Computed values

- SrPtH3(22-1) surface (C2/c, monoclinic): r2SCAN+rVV10 surface energy 0.59 J/m2
- PZT 75/25 (P1, triclinic), antisite Ti on the Zr sublattice, position 1a, x/a = 0.14, y/b = 0.69, z/c = 0.37: r2SCAN with HSE06 band edges transition level above valence band (0/-1) 3.48 eV, transition level below conduction band (0/-1) 0.49 eV, transition level above valence band (-1/-2) 3.60 eV, transition level below conduction band (-1/-2) 0.37 eV
- Sc2SbTe (P4/mmm, tetragonal): r2SCAN+rVV10 magnetic moment 0.00 μB/atom
- Ca3Lu4O9 (R3, rhombohedral): r²SCAN vibrational free energy (50 K) 54 meV/atom, vibrational free energy (100 K) 52 meV/atom, vibrational free energy (200 K) 41 meV/atom, vibrational free energy (298 K) 21 meV/atom, vibrational free energy (600 K) -79 meV/atom, vibrational free energy (1000 K) -268 meV/atom
- Nb3VGa2C2 (P3m1, trigonal): r²SCAN electrons per atom (filled shells, Nb 4d) 4.1, band centre from the Fermi level (filled shells, Nb 4d) -3.30 eV, electrons per atom (filled shells, V 3d) 3.8, band centre from the Fermi level (filled shells, V 3d) -2.51 eV, electrons per atom (filled shells, Ga 4s) 1.1, band centre from the Fermi level (filled shells, Ga 4s) -6.47 eV
- C6H8Ag2N4O6S (P-1, triclinic): r2SCAN+rVV10 volume 10.2 Å³/atom [expt.: volume 10.87 Å³/atom (273 K, diffraction)]
- Na2Ga2Te3S (C2, monoclinic): r2SCAN+rVV10 field gradient Vzz (Na) 0.94 ×10²¹ V/m², field gradient's asymmetry (Na) 0.69, quadrupole coupling size (Na) 2.36 MHz, highest NQR line (Na) 1.27 MHz, field gradient Vzz (Ga) 3.45 ×10²¹ V/m², field gradient's asymmetry (Ga) 0.34
- V2Mo2O11 (R-3m, rhombohedral): r2SCAN+rVV10 electron effective mass 0.95 m_e
- stannic sulfide (R-3m, rhombohedral): r2SCAN+rVV10 energy above hull 0.0 meV/atom, cohesive energy 3.73 eV/atom, density 4.37 g/cm³, formation energy with spin-orbit coupling -0.515 eV/atom [expt.: SnS2 (P-3m1): cohesive energy 3.49 eV per atom (heats of formation), density 4.49 g/cm³; SnS2 (berndtite, P-3m1): formation enthalpy -36.7 kcal/mol]
- MgHfF6 (R-3, rhombohedral): r²SCAN electron effective mass 13.00 m_e
- YMnFeSi2 (I-4m2, tetragonal): r²SCAN log moment slope with log volume 1.32, hydrostatic bulk modulus 107 GPa
- CoInSi (P21/m), +3% biaxial strain in the (010) plane: HISS density of states within about 0.2 eV of the Fermi level 0.382 states/eV per atom, energy relative to the unstrained cell 17.49 meV/atom, mean in-plane stress, positive in tension 5.914 GPa
- YHfZr2N4 (R3m): r²SCAN daylight through a 10 nm film 76 %, width of hyperbolic range 0.00 eV, mean interband ε2 from 800 to 2500 nm 17
- Ruddlesden-Popper Ba2SnO4 (I4/mmm), O vacancy, site 4e at 0 0 0.16: r2SCAN with HSE06 band edges (remark: further charges may be stable) transition level above valence band (+2/+1) 2.57 eV, transition level below conduction band (+2/+1) 1.80 eV, transition level above valence band (+1/0) 2.79 eV, transition level below conduction band (+1/0) 1.58 eV
- Ga4Se3S (P63mc), -2.4% biaxial strain in the (0001) plane: rVV10 lowest optical phonon at the zone centre (negative if imaginary) 12.13 cm⁻¹
- MnTiO4 (Pmc2_1, orthorhombic): r2SCAN+U calculated least direct gap 2.15 eV
- CsK3H4 (I4/mmm, tetragonal): HSE calculated smallest direct gap 3.560 eV
- Ba2AlSnSe5 (Cmc2_1, orthorhombic): r2SCAN+rVV10 field gradient Vzz (Al) -1.29 ×10²¹ V/m², field gradient's asymmetry (Al) 0.53, quadrupole coupling size (Al) 4.57 MHz, highest NQR line (Al) 1.31 MHz, field gradient Vzz (Sn) -5.19 ×10²¹ V/m², field gradient's asymmetry (Sn) 0.41
- NiPdAu (Cmcm, orthorhombic): r2SCAN+SOC magnetic anisotropy constant 0.27 MJ/m³, magnetic anisotropy energy 0.074 meV per magnetic atom, magnetic anisotropy field 2.6 T, magnetic hardness parameter 2.22, bound on the energy product 14 kJ/m³, spin magnetisation 0.26 T
- Ga4AsPSb2 (I-4, tetragonal), under uniaxial strain of +1.5% in the [100] direction: HSE lowest optical phonon at the zone centre (negative if imaginary) 72.16 cm⁻¹
- HfNiCuSi2 (I-4m2), (001) surface, ending in half a plane of Si over Hf and, on the other side, ending in half a plane of Si over NiCu: r²SCAN mean surface energy 2.02 J/m², mean tensile surface stress averaged over directions 2.0 N/m
- SrNi2V2O8 (I41cd): r2SCAN+DMFT at 600 K with no U on the anions, paramagnetic, at long wavelengths long-wave refractive index by DMFT 2.17
- Ba2Rh (C2/m): r2SCAN+rVV10 plasma frequency 2.37 eV, rms Fermi velocity 3.56 ×10⁵ m/s, resistivity times mean free path 33.1 ×10⁻¹⁶ Ω m², lowest plasma frequency 1.95 eV, highest plasma frequency 2.59 eV, resistivity times mean free path along best axis 27.6 ×10⁻¹⁶ Ω m²
- CdMnP (P4/nmm): MACE-MPA-0 (machine-learned potential) (remark: doubtful: it relaxed to a cell whose proportions differ from the given one's by over 8%; without LO-TO splitting) highest zone-center phonon 335 cm-1